As measured, AlN (F-43m) has a highest zone-centre phonon of 646 cm⁻¹ (film, infrared spectroscopic ellipsometry). r2SCAN predicts that aluminum nitride (space group P4$_2$/mnm, #136) (under 6 GPa pressure) (remark: without LO-TO splitting) has a highest-frequency Γ mode without LO–TO splitting of 859 cm^-1.